Values from experiment

Al5Co2 (P63/mmc, Z = 4) | experimental | conventional cell volume 385.4 Å³
BaSe (Fm-3m, Z = 4) | experimental | conventional cell volume 287.5 Å³